Computed values

PET-OMAD-S (machine-learned potential) run on Sc3PtAu2 (space group P-3m1) finished: incompressibility = 120 GPa
DFT (PBE) run on NiSc₄BN₄ (space group P4/nmm, No. 129) finished: incompressibility = 198 GPa
r2SCAN meta-GGA run on LaPd₂Sn₂ (space group P4/nmm, No. 129) finished: incompressibility = 100 GPa
DFT (PBEsol) run on sodium iodide (space group Fm3̄m, No. 225) finished: incompressibility = 17 GPa [measured: bulk modulus 15.6 GPa (piston displacement)]
r2SCAN meta-GGA run on BeB₂O₄ (space group Cc, No. 9), no spin finished: incompressibility = 244 GPa
DFT (PBEsol) run on KYS₂ (space group R3̄m, No. 166), +1.5% biaxial strain in the (0001) plane finished: incompressibility = 44 GPa
DFT (PBEsol) run on rutile tin dioxide (space group P4₂/mnm, No. 136) finished: incompressibility = 192 GPa [measured: bulk modulus 212.3 GPa (cassiterite (rutile structure), 298 K, adiabatic)]
r2SCAN meta-GGA run on Mg₂IrAg (space group Fm3̄m, No. 225) finished: incompressibility = 111 GPa
r2SCAN meta-GGA run on Ca₂EuAlO₅ (space group P4mm, No. 99) finished: incompressibility = 150 GPa
r²SCAN+rVV10 run on LiAgTe (space group F4̄3m, No. 216) finished: incompressibility = 43 GPa
MACE-MPA-0+D3(BJ) (machine-learned potential) run on B₃N₂P (space group I4̄m2, No. 119) (remark: doubtful: it relaxed to a cell whose proportions differ from the given one's by over 8%) finished: incompressibility = 236 GPa
DFT (PBEsol) run on Sr4TeS3 (space group Pm-3m) finished: incompressibility = 47 GPa
MACE-MPA-0 (machine-learned potential) run on NbWMoNi (space group F4̄3m, No. 216) finished: incompressibility = 233 GPa
EAM (force field) run on MoTaW₂ (space group P4/mmm, No. 123) finished: incompressibility = 265 GPa
r2SCAN meta-GGA run on Eu₂RhSi₃ (space group Pmm2, No. 25) finished: incompressibility = 78 GPa
r2SCAN meta-GGA run on Ba₃MgSi₂O₈ (space group P3̄m1, No. 164) finished: incompressibility = 103 GPa
r2SCAN meta-GGA run on gadolinium fluorosulfide (space group P4/nmm, No. 129) finished: incompressibility = 111 GPa
DFT (PBEsol) run on half-Heusler HfNiSi finished: incompressibility = 168 GPa
DFT (PBEsol) run on B2 ruthenium aluminide (space group Pm3̄m, No. 221), at 6 GPa finished: incompressibility = 246 GPa [measured: RuAl (Pm-3m) at ambient pressure: bulk modulus 208 GPa (polycrystal, experimental column of Table 8)]
DFT (PBEsol) run on barium nitride hydride (space group R3̄m, No. 166), -1% biaxial strain in the (0001) plane finished: incompressibility = 39 GPa
DFT (PBE) run on CoCuAl₂ (space group Fm3̄m, No. 225) finished: incompressibility = 149 GPa
DFT (PBEsol) run on Ti₃HfCN₃ (space group P4mm, No. 99) finished: incompressibility = 275 GPa
DFT (PBEsol) run on LiMg (space group P6̄m2, No. 187) finished: incompressibility = 26 GPa
r²SCAN+rVV10 run on RuPo2 (space group Pbcn) finished: incompressibility = 100 GPa